First-principles data

When the TaSb2(001)/NiGe(011) interface is calculated with r2SCAN+rVV10, the work of separation is 2.64 J/m2, the minimum distance across the interface d_min is 2.54 Å and the ΔΦ (TaSb2 relative to NiGe) is -1.08 eV.
We ran DFT (PBEsol) on Cu3MnZnZr in R3m, no. 160 and found that its density of states within about 0.4 eV of the Fermi energy is 0.836 states/eV per atom, its spin polarization ratio near the Fermi energy is -57.28 %, its maximum atom-resolved spin moment is 3.451 Bohr magnetons, its E_MCA (positive: easy axis, negative: easy plane) is 0.003 meV per atom, its MAE density (easy axis if positive) is 0.041 MJ/m³ and its element-resolved orbital moment for the most magnetic element is 0.022 Bohr magnetons.
We ran r2SCAN+rVV10 on Ba2PdS3 in Immm and found that its ε_2 at 0.5 eV excluding the intraband (Drude) term is 0.72, its ε_2 at 0.75 eV excluding the intraband (Drude) term is 2.9, its ε_2 at 1 eV excluding the intraband (Drude) term is 4.7, its ε_2 at 1.25 eV excluding the intraband (Drude) term is 5.9, its ε_2 at 1.5 eV excluding the intraband (Drude) term is 2.7 and its ε_2 at 2 eV excluding the intraband (Drude) term is 1.7.
In experiments on unstrained BiFeO3 (perovskite, R3c), the ordered moment is 3.7 μB (for Fe, neutron diffraction). When α-BiFeO3 (uniaxial [0001] strain of -1.5%) is calculated with TM, the maximum atom-resolved spin moment is 3.754 Bohr magnetons, the energy relative to the unstrained structure is 1.358 meV per atom and the σ (uniaxial, tension positive) is -2.027 GPa.
When MoPdPtRh in P4mm, no. 99 is calculated with DFT (r2SCAN), the electric field gradient V_zz at Pd is 1.32 ×10²¹ V/m², the EFG asymmetry parameter η at the Pd site is 0.00, the unsigned quadrupole coupling constant (QCC) of Pd is 21.1 MHz and the highest pure quadrupole resonance frequency of palladium is 6.33 MHz.
When Ga7N8Sc in Cm, no. 8 is calculated with DFT (r2SCAN), the specific heat capacity at 300 K is 0.444 J g⁻¹ K⁻¹.
We ran r2SCAN+SOC on Li3LaSb2 in P-3m1 and found that its split-off energy Δ_so is 0.59 eV, its valence-band spin splitting is 0.00 meV, its valence-band spin-splitting strength α_v is 0.00 eV Å, its conduction band spin-splitting energy is 0.00 meV and its spin-splitting coefficient α_CB is 0.00 eV Å.
When PbHgMnO4 in Imma is calculated with r2SCAN+U, the unsigned on-site spin magnetic moment (Mn, w/ SOC) is 4.05 Bohr magnetons.
We ran DFT (PBEsol) on AuRhSc2 in P4/mmm, no. 123 and found that its Debye temperature from elastic constants is 267.3 K.
We ran DFT (r2SCAN) on Al2Ru3Sn in P4/mmm, no. 123 and found that its CIE 1976 lightness is 68, its CIELAB a* is -4, its colour coordinate b* is -9 and its chroma in the CIE L*a*b* colour space is 10.
In the lab, unstrained Ni0.5Pt0.5 (alloy, Fm-3m) shows an ordered moment of 0.28 μB (for Ni, magnetic diffuse neutron scattering). We ran DFT (PBEsol) on CuAu-type NiPt ([001]–[100] shear strain: +3%) and found that its density of states within about 0.2 eV of the Fermi energy is 1.593 states/eV per atom, its average Fermi velocity is 3.051 10⁵ m/s, its spin polarization ratio near the Fermi energy is -36.70 %, its maximum atom-resolved spin moment is 0.627 Bohr magnetons, its energy relative to the unstrained structure is 5.010 meV per atom and its stress in shear is 4.090 GPa.
When n-type conduction in B2Ca2GeO7 in P-421m, no. 113 is calculated with r2SCAN+SOC, the Seebeck coefficient (1e+18 cm⁻³ doping, 900 K) is -577 μV K⁻¹, the Seebeck coefficient (1e+19 cm⁻³ doping, 900 K) is -380 μV K⁻¹, the Seebeck coefficient (1e+20 cm⁻³ doping, 900 K) is -194 μV K⁻¹ and the Seebeck coefficient (1e+21 cm⁻³ doping, 900 K) is -70 μV K⁻¹.
We ran PET-OMAD-S (machine-learned potential) on TiAg2 in P6/mmm and found that its G_Hill is 39.37 GPa, its Young's modulus (Voigt–Reuss–Hill average) is 106.3 GPa, its single-crystal elastic constant C11 is 204.3 GPa, its single-crystal elastic constant C12 is 122.1 GPa, its single-crystal elastic constant C13 is 41.56 GPa and its single-crystal elastic constant C33 is 250.0 GPa.
We ran hybrid DFT (HSE06) on a disordered solid solution of ScVxAs1−xO4 (x = 0.75) in I41/amd, no. 141 and found that its calculated band gap with SOC is 4.43 eV and its calculated band-gap bowing is 1.02 eV.
When the HfLa2Se5(100) surface in Pnma, no. 62 (HfSe-terminated, with 2 Se beneath, from the bulk band edges) is calculated with DFT (r2SCAN), the E_vac − E_VBM is 5.49 eV.
We ran vdW-DF2 on Ba2Pd2Pt2Sb3 in I-4m2, no. 119 and found that its density of states within about 0.2 eV of the Fermi energy is 0.477 states/eV per atom.
We ran HSE06+SOC on a Si1−xGex (x = 0.46875)/Si heterostructure, pseudomorphic on Si0.71875Ge0.28125(110) and found that its conduction band offset E_c(Si) − E_c(Si0.53125Ge0.46875) is -0.227 eV, its valence band offset E_v(Si0.53125Ge0.46875) − E_v(Si) is 0.366 eV, its calculated E_g(Si0.53125Ge0.46875) is 0.903 eV and its calculated E_g(Si) is 1.042 eV.
When Mg2Pt9In in P4/mmm is calculated with DFT (r2SCAN), the average volume per atom is 15.5 Å3/atom.
We ran r2SCAN+rVV10 on LiPa3Rb3S8 in R-3m, no. 166 and found that its average volume per atom is 29.1 Å3/atom.
When a two-dimensional (2D) nanosheet of BiSb5Se6Te3 in Cm, no. 8 (1 ML) is calculated with DFT-LDA (remark: doubtful: it includes the strain energy of another functional's geometry), the formation enthalpy is -0.12 eV per atom.
When SrV2O4Se2 in P1 is calculated with DFT (r2SCAN), the density is 4.65 g/cm^3, the signed distance to the hull of all other phases (positive above) is 84 meV per atom and the cohesive energy is 5.29 eV per atom.
We ran DFT (r2SCAN) on CoOsP2Rb in I-4m2, no. 119 and found that its reflectance at a wavelength of 450 nm is 41 %, its reflectance at a wavelength of 550 nm is 44 %, its reflectance at a wavelength of 633 nm is 41 % and its reflectance at a wavelength of 650 nm is 41 %.
We ran r2SCAN+rVV10 on P2Se6Sn in R3, no. 146 (at T = 300 K) and found that its intragranular κ_lat along the a axis (grain size 100 nm) is 1.9 W/m·K, its intragranular κ_lat along the b axis (grain size 100 nm) is 1.9 W/m·K and its intragranular κ_lat along the c axis (grain size 100 nm) is 0.51 W/m·K.
We ran DFT (r2SCAN) on RhS5Y6 in C2/m, no. 12 and found that its formation enthalpy is -2.03 eV per atom.